First-principles data

Sb4(P2Se6)3 [P21/c], P vacancy, site 4e at 0.25 0.65 0.69; r2SCAN+rVV10 with HSE06 band edges; E(+1/-1) - E_VBM 1.08 eV; E_CBM - E(+1/-1) 0.99 eV
Ta₄Mo₂C₃ [P3m1]; LDA (remark: doubtful: it includes the strain energy of another functional's geometry); ΔH_f -0.48 eV per atom
BaGa₂Se₄ [I422], at 300 K; r2SCAN+rVV10; cutoff frequency for 50% of the phonon heat transport in 100 nm grains 57 cm-1; cutoff frequency for 90% of the phonon heat transport in 100 nm grains 151 cm-1
LuSeO3F [P21/m]; HSE06; density 5.499 g/cm^3; average nearest-neighbor distance ⟨d_NN⟩ 1.842 Å; length of lattice vector a 4.329 Å; lattice parameter b 6.915 Å; unit-cell parameter c 6.500 Å; conventional unit cell angle β 95.00 deg
Cu₂ScO₄ [I4₁/a]; r²SCAN; density of states effective mass for electrons 2.2 m₀; conduction-band effective DOS at 300 K 8.4e+19 cm⁻³; energy offset of the next same-spin conduction band 0.04 eV; effective mass of a hole (m*_h) 7.7 m₀; density of states effective mass of holes 7.2 m₀; effective density of states in the valence band at 300 K 4.8e+20 cm⁻³
Rb₂NbF₆ [P3̄m1], (0001) facet, terminated by Rb over 3 F; r²SCAN; Δz of surface Rb (positive away from the slab center) -0.16 Å
URu₄B₄ [I4₁/acd]; r²SCAN; largest on-site spin moment (sphere-integrated) 1.74 Bohr magnetons; energy of the most stable non-altermagnetic spin configuration with respect to the most stable altermagnetic one -2.8 meV per magnetic atom
Zn₂FeIrO₆ [P2₁/c]; r2SCAN+U; Zn 3d projected DOS at the Fermi level (states/eV per Zn atom) 0.008; Fe 3d projected DOS at the Fermi level (states/eV per Fe atom) 0.014; Ir 5d projected DOS at the Fermi level (states/eV per Ir atom) 0.58; O 2p projected DOS at the Fermi level (states/eV per O atom) 0.074
MnFeB₂ [Amm2], +3% biaxial strain in the (001) plane; HSE06; net magnetic moment μ 1.32 μ_B/atom; vs measured: unstrained MnFeB2 (alloy, Pnma): saturation moment per atom = 0.6816 μB (magnetometry)
CaNi₃Al₂ [P6/mmm]; r²SCAN; Ca-site V_zz 1.51 ×10²¹ V/m²; EFG asymmetry parameter η at the Ca site 0.00; size of the Ca NMR quadrupolar coupling C_Q 1.49 MHz; highest nuclear quadrupole resonance frequency of calcium 0.319 MHz; Ni-site V_zz 1.93 ×10²¹ V/m²; EFG asymmetry parameter η at the Ni site 0.12
MnFeCo₆ [Amm2]; r²SCAN; magnetisation μ_0M 2.27 T; Fermi-level spin polarization -59 %
Y₂Ag₂Sn₃ [Cmcm]; r²SCAN; real part ε_1 of the complex permittivity for 633 nm light 4.0; ε_2 at 633 nm 24
LaRhSb [Pnma]; r²SCAN; DOS at E_F 0.74 per eV per atom
FeRuAl₂ [P2/m]; r²SCAN; Fe-site V_zz 2.12 ×10²¹ V/m²; EFG asymmetry parameter η at the Fe site 0.80; Ru-site V_zz 1.47 ×10²¹ V/m²; EFG asymmetry parameter η at the Ru site 0.40; size of the Ru NMR quadrupolar coupling C_Q 16.3 MHz; highest nuclear quadrupole resonance frequency of ruthenium 4.75 MHz
BaMg₅As₄ [P3̄m1], Nd_Ba; HSE06 (remark: 4f levels left out); E(+1/0) - E_VBM 1.37 eV; E_CBM - E(+1/0) 0.02 eV
Nd₂MgNiO₆ [R3̄]; r2SCAN+U (remark: 4f moments left out); net magnetic moment μ 0.00 μ_B/atom
RhTaO₄ [I4₁md], at 600 K; r²SCAN; frequency ω at which the normalized cumulative κ_L reaches 50% 69 cm-1; frequency ω at which the normalized cumulative κ_L reaches 90% 224 cm-1
Zn₃InAlO₆ [R3m]; r²SCAN; 3d-projected electron count per Zn site in the occupied bands 9.9; band center ε_3d − E_VBM of occupied Zn states -4.33 eV; 5s-projected electron count per In site in the occupied bands 0.5; band center ε_5s − E_VBM of occupied In states -5.05 eV; 5p-projected electron count per In site in the occupied bands 0.7; band center ε_5p − E_VBM of occupied In states -3.46 eV
NaAu(CN₃S₂)₂·3H₂O [P1̄], (100) facet, terminated by HO (out of NSHO₂) over 2 H (out of N₂H₂), 2 N (out of N₂H₂), NSO (out of NSHO₂) and N; r2SCAN+rVV10; E_surf 0.18 J m-2
HfZrCuZn [F-43m]; r²SCAN; ΔH_f -0.16 eV per atom
ZnIn₄P₄S [R3m]; r2SCAN+rVV10 shifted to the HSE06 gap; theoretical E_onset − E_g 0.13 eV; direct optical absorption onset E_onset at 10 μm⁻¹ 2.81 eV; 589 nm absorption coefficient due to k-conserving transitions 3.7 per μm; ideal solar cell efficiency for a 0.5 μm thick absorber with direct absorption only 28.1 %
Ag₈SF₆ [R3̄]; r²SCAN; highest polar longitudinal optical phonon frequency 375 cm-1
ordered Al₀.₂₅Ga₀.₇₅P [P3m1]; PET-MAD-S 1.6 (machine-learned potential); average volume per atom 20.3 Å³ per atom
Y2Ni4RhGe3 [P-4m2]; r²SCAN; width of the energy range where the principal components of Re ε differ in sign 0.00 eV; mean imaginary dielectric constant ε₂ due to interband transitions at wavelengths of 800 to 2500 nm 34
NiGeSbO₆ [P3̄1c]; r2SCAN+U; average volume per atom 10.6 Å³ per atom
B1 InP, (100) facet; r²SCAN; E_surf 0.48 J m-2; vs measured: InP (F-43m): surface energy = 0.86 J/m² ((110) face, fracture surface energy)
MnGeTeO₆ [P312]; r2SCAN+U (remark: without LO-TO splitting); highest Γ-point phonon frequency 701 cm-1
Ta9Nb2 [C2/m]; r²SCAN (remark: metallic, and in good metals electrons carry most of the heat); Pugh ratio (K/G) 3.26; compressional wave velocity 4.28 km s⁻¹; transverse sound velocity 2.00 km s⁻¹; average sound speed v_avg 2.25 km s⁻¹; Debye temperature T_D 255 K; κ_min 0.67 W/(m K)
LuH₂Se₂Cl [P2₁/m]; MACE-MPA-0 (machine-learned potential); average volume per atom 20.3 Å³ per atom
Ir₈Li₃CuGe₄ [I4/mmm]; PET-OMAD-S (machine-learned potential); c44 80.96 GPa; Hill-averaged Poisson ratio 0.309; longitudinal sound velocity v_l (polycrystalline) 4.510 km s⁻¹; transverse wave speed c_T in a polycrystalline solid 2.369 km s⁻¹; Debye temperature Θ_D from the average sound velocity 336.0 K
Nb₂Fe₃Ir [R3̄m]; r2SCAN with spin–orbit coupling; Fe orbital moment for magnetization along the c axis 0.079 Bohr magnetons; iron orbital moment m_orb for S ∥ a 0.086 Bohr magnetons
TlMnIO6 [P312]; r2SCAN shifted to the HSE06 gap; theoretical E_onset − E_g 0.49 eV; direct optical absorption onset E_onset at 10 μm⁻¹ 3.57 eV; 589 nm absorption coefficient due to k-conserving transitions 0.00 per μm; ideal solar cell efficiency for a 0.5 μm thick absorber with direct absorption only 5.1 %